Calculated properties

At the DD-RSH-CAM with spin-orbit coupling level, ordered Ge₀.₇₅Si₀.₂₅S₂ (P-4) shows a computed band gap of 3.98 eV.

According to r2SCAN+rVV10, In2 Nb3 S2 Se4 (P-6m2) has a computed band gap of 0.00 eV.

At the optPBE-vdW level, S3 Se2 Sn3 Te1 (P3m1) shows a computed band gap of 0.00 eV.

At the DFT (r2SCAN) level, H1 I2 K1 (I4/mcm) shows a computed band gap of 4.21 eV.

At the hybrid DFT (HSE06) level, Cd1 Mg1 O5 Zn3 (P1) (under uniaxial strain of -2.4% in the [010] direction) shows a computed band gap of 2.40 eV.

According to r2SCAN+SOC, Ba2 O6 Ru1 Sc1 (Fm-3m) (remark: not the ground state) has a computed band gap of 0.57 eV.

According to HSE06+D3(BJ), S1 Ta2 (P4/nmm) has a computed band gap of 0.00 eV.

At the hybrid DFT (HSE06) level, Cr1 F1 O4 Tl1 (C2/m) shows a computed band gap of 3.21 eV.

At the hybrid DFT (HSE06) level, Co1 Pt1 Ti1 Zn1 (I-4m2) shows a computed band gap of 0.00 eV.

At the HSE06+D3(BJ) level, ordered ZrS₁.₂₅Se₀.₇₅ (Pm) shows a computed band gap of 1.01 eV.

According to r2SCAN+rVV10, F6 K4 Mg2 O6 Os1 Ta1 (P4/nmm) has a computed band gap of 0.07 eV.

At the DFT (r2SCAN) level, B4 In3 (P-3m1) shows a computed band gap of 0.00 eV.

At the G0W0 with spin-orbit coupling level, spinel CdAl₂Se₄ shows a computed band gap of 2.79 eV. When CdAl2Se4 (I-4) is measured, the band gap is 3.08 eV (13 K, optical energy gap).

According to PBEsol+DMFT, Ru3 W1 (P6₃/mmc) has a computed band gap of 0.00 eV.

At the rSCAN level, Ge2 Nb3 Si1 Ti3 (P-62m) shows a computed band gap of 0.00 eV.

At the r2SCANh level, Hf1 O2 (C2/m) (constrained to the TiO₂ lattice) shows a computed band gap of 6.15 eV. Experiment gives unstrained Hf1 O2 (monoclinic, P21/c) a band gap of 5.7 eV.

According to hybrid DFT (HSE06), Co2 Ge1 S4 (Pmn2₁) has a computed band gap of 2.84 eV.

At the r2SCAN+rVV10 level, tetragonal PbBi₂Nb₂O₉ shows a computed band gap of 1.65 eV. In experiments on PbBi2Nb2O9 (Cmc21), the optical gap is 2.88 eV.

At the hybrid DFT (HSE06) level, SeS (P212121) shows a computed band gap of 2.10 eV.

According to hybrid DFT (HSE06), C₁₄H₁₆N₂O₆Zn (P2₁/c) has a computed band gap of 4.85 eV.

At the DFT (r2SCAN) level, Bi2 Cd1 O4 (P2/c) shows a computed band gap of 1.71 eV.

At the r2SCAN, corrected for spin-orbit coupling level, tetragonal TlS (I4/mcm) shows a computed band gap of 0.80 eV. Experiment gives it a band gap of 0.9 eV.

According to hybrid DFT (HSE06), Au5 Sn1 Zn4 (P4/mmm) has a computed band gap of 0.00 eV.

According to hybrid DFT (HSE06), La1 P5 (P2₁/m) has a computed band gap of 0.60 eV.

At the DFT (r2SCAN) level, Bi1 F4 Rb1 (Pmmn) shows a computed band gap of 5.61 eV.

According to hybrid DFT (HSE06), rock-salt TaC (Fm-3m) (+0.75% shear, axes [001] and [110]) has a computed band gap of 0.00 eV.

At the hybrid DFT (HSE06) level, a random alloy of Mg2Ge0.886Si0.114 (Fm-3m) shows a computed band gap of 0.52 eV.

At the DFT (r2SCAN) level, La2 Mg1 Zn16 (R3m) shows a computed band gap of 0.00 eV.

At the r2SCANh level, Bi1 La3 O6 (R-3) (ISPIN = 1) shows a computed band gap of 3.76 eV.

According to hybrid DFT (HSE06), Ca2Sn3O8 (C2/m) has a computed band gap of 4.32 eV.

At the hybrid DFT (HSE06) level, a random solid solution of InN₀.₉₇₇Sb₀.₀₂₃ (P6₃mc) shows a computed band gap of 0.37 eV.

According to hybrid DFT (HSE06), F3 K1 Mn1 (Imma) has a computed band gap of 5.22 eV.